Calculated properties

rhombohedral perovskite lanthanum orthochromite, Sr at the La position, 1 out of 8 by DFT-r2SCAN => unit-cell edge length a 5.514 Å, cell parameter along the c axis 13.29 Å, doped-site bond distance d_avg, averaged over the 9 nearest neighbours 2.700 Å, lattice volume change on a per-atom basis -0.705 %
GdPt2 in Fd-3m by DFT-HSE06 => unit-cell edge length a 7.674 Å; vs expt.: a = 7.635 Å (MgCu2 type, X-ray diffraction)
Gd4GaSbS9 in No. 41 by B3LYP => unit-cell edge length a 13.764 Å, b 14.338 Å, cell parameter along the c axis 14.571 Å; vs expt.: a = 13.573, b = 13.896, c = 14.098 Å (293 K, diffraction, on the paper's own axes)
Ba2TlPCl2 in No. 187, uniaxially strained by -1.5% along [1-100] by DFT-r2SCAN => unit-cell edge length a 4.455 Å, cell parameter along the c axis 11.97 Å, mass per unit volume 4.638 g/cc, average nearest-neighbour interatomic distance 3.197 Å, minimum first-shell coordination distance d_min of P 3.149 Å, d_max from P to its first coordination shell 3.157 Å
TiMn2Se6 in No. 164, at p = 2 GPa by r2SCAN+rVV10 => unit-cell edge length a 3.534 Å, cell parameter along the c axis 16.92 Å, mass per unit volume 5.729 g/cc, average nearest-neighbour interatomic distance 2.494 Å, minimum first-shell coordination distance d_min of Ti 2.543 Å, d_max from Ti to its first coordination shell 2.543 Å
InGaPAs in No. 25 by DFT-r2SCAN => unit-cell edge length a 4.062 Å, b 4.088 Å, cell parameter along the c axis 5.823 Å, mass per unit volume 4.988 g/cc, average nearest-neighbour interatomic distance 2.458 Å
Ag3PS4 in Pmn21 by DFT-HSE06 => unit-cell edge length a 7.752 Å, b 6.882 Å, cell parameter along the c axis 6.595 Å; vs expt.: a = 7.647, b = 6.858, c = 6.506 Å (diffraction, on the paper's own axes)
stannite Cu2HgGeS4 in I-42m, Ag substituting for Ge, 1 in 5 by DFT-r2SCAN => unit-cell edge length a 5.490 Å, cell parameter along the c axis 10.65 Å, doped-site bond distance d_avg, averaged over the 4 nearest neighbours 2.452 Å, lattice volume change on a per-atom basis 0.878 %
CaInSn4 in No. 71 by DFT-r2SCAN => unit-cell edge length a 4.516 Å, b 6.881 Å, cell parameter along the c axis 10.84 Å, mass per unit volume 6.209 g/cc, average nearest-neighbour interatomic distance 3.102 Å
In3N2Sb in No. 157, uniaxially strained by +2% along [0001] by DFT-r2SCAN => unit-cell edge length a 6.712 Å, cell parameter along the c axis 6.504 Å, mass per unit volume 6.468 g/cc, average nearest-neighbour interatomic distance 2.295 Å, minimum first-shell coordination distance d_min of N 2.150 Å, d_max from N to its first coordination shell 2.331 Å
Ta2Nb2C5 in No. 8, -1.2% biaxial strain parallel to (001) by DFT-r2SCAN => unit-cell edge length a 9.864 Å, b 4.329 Å, cell parameter along the c axis 7.056 Å, mass per unit volume 9.394 g/cc, average nearest-neighbour interatomic distance 2.151 Å, minimum first-shell coordination distance d_min of C 2.140 Å
Fe8CoNi in No. 156 by DFT-r2SCAN => unit-cell edge length a 2.522 Å, cell parameter along the c axis 21.50 Å, mass per unit volume 7.914 g/cc, average nearest-neighbour interatomic distance 2.512 Å